Simulation summary

Within DFT (PBEsol), WNiGa [P6̄2m, No. 189] is found to have a lowest zone-center optical phonon frequency (negative if imaginary) of 72.73 cm⁻¹. Within DFT (PBEsol), MgCd₂Zn₃Te₆ [Cm, No. 8] is found to have a lowest zone-center optical phonon frequency (negative if imaginary) of 32.05 cm⁻¹. Within r2SCAN+rVV10, YCl₄ [C2/m, No. 12] is found to have a K0 of 9 GPa. rock-salt VN [Fm-3m] was studied in hybrid DFT (HSE06), where its K0 equals 268 GPa. Measurements on VN (Fm-3m) find a bulk modulus of 267.7 GPa (film, from elastic constants measured by line-focus acoustic microscopy). Sm(SO₄)(OH) [P2₁/c, No. 14] was studied in DFT (r2SCAN), where its elastic constant C11 equals 160 GPa, its elastic constant C12 equals 48.9 GPa, its elastic constant C13 equals 86.7 GPa, its elastic constant C22 equals 174 GPa, its elastic constant C23 equals 70.3 GPa and its elastic constant C33 equals 107 GPa. Tl15Sr16AuBr32Cl16 [P1] was studied in r2SCAN+rVV10, where its net magnetization equals 0.00 Bohr magnetons per atom. Mg₃Rh₂Ag [P4/mmm, No. 123] was studied in DFT (r2SCAN), where its K0 equals 103 GPa. Within r2SCAN+rVV10, the In(101)/rock salt-type HfN(001) interface is found to have a W_sep of 1.67 J/m^2, a Wad (capped at 2γ_metal) of 1.03 J/m^2, a Young–Dupré contact angle of 0 degrees and a film–substrate separation of 2.76 Å. Within r2SCAN+U, SrCaCrF₇ (001) [Pnma, No. 62] (outermost layer Ca, subsurface 2 F, from the bulk band edges) is found to have a surface ionization energy of 5.29 eV. Electrons in Hg(NO3)I [Pnma] was studied in HSE06+SOC, where its peak relaxation-time-normalized power factor at 300 K equals 9.7 ×10¹⁰ W/(m K² s), its peak relaxation-time-normalized power factor at 600 K equals 19 ×10¹⁰ W/(m K² s) and its peak relaxation-time-normalized power factor at 900 K equals 25 ×10¹⁰ W/(m K² s). Ba₆ZrO₈ [Fm3̄m, No. 225] was studied in DFT (r2SCAN), where its cell volume per atom equals 20.8 A^3/atom. Within rev-vdW-DF2, AgGaSTe [I2₁2₁2₁, No. 24] is found to have a cell volume per atom of 26.2 A^3/atom.